Within r2SCAN+rVV10, wurtzite zinc oxide (remark: without LO-TO splitting) is found to have a highest zone-center phonon frequency of 550 cm-1. As measured, it has a highest zone-centre phonon of 552 cm⁻¹ (the silent B1 mode, at 10 K, by inelastic neutron scattering, on a single crystal). Within HSE06+D3, BaSbI (P2<sub>1</sub>/m) is found to have a computed band gap of 0.36 eV. D022 niobium trialuminide was studied in GGA-PBEsol, where its elastic constant C33 equals 284.9 GPa, its elastic constant C44 equals 110.2 GPa, its Poisson's ratio (Hill average) equals 0.176, its longitudinal speed of sound in a polycrystal equals 7.814 km/s, its transverse speed of sound in a polycrystal equals 4.901 km/s and its elastic Debye temperature equals 642.4 K. the thallium tantalum selenide TlTaSe<sub>3</sub> (P6<sub>3</sub>mc) was studied in GGA-PBE, where its formation energy equals -0.61 eV/atom.